DFT results

Compound & Symmetry & Case & Method & Result & experimental value \\
\hline
scandium trialuminide & I4/mmm, #139 & - & r2SCAN meta-GGA & bulk modulus 91 GPa & ScAl3 (L12 ordered cubic, Pm-3m): bulk modulus = 91.5 GPa (298 K) \\
magnesium arsenide & Ia3̄, #206 & - & r2SCANh & formation energy -0.8 eV/atom & formation enthalpy = -421 kJ/mol (cubic) \\
Mg₄HfAg₅ & P4/mmm, #123 & (101) facet, 12.5-Å-thick slab & r2SCAN+SOC & density of states within about 0.2 eV of the Fermi level 0.437 states/eV per atom & - \\
Ba₄PdSi₃ & Pmm2, #25 & - & r2SCAN meta-GGA & resistivity times mean free path along worst axis 253 ×10⁻¹⁶ Ω m² & - \\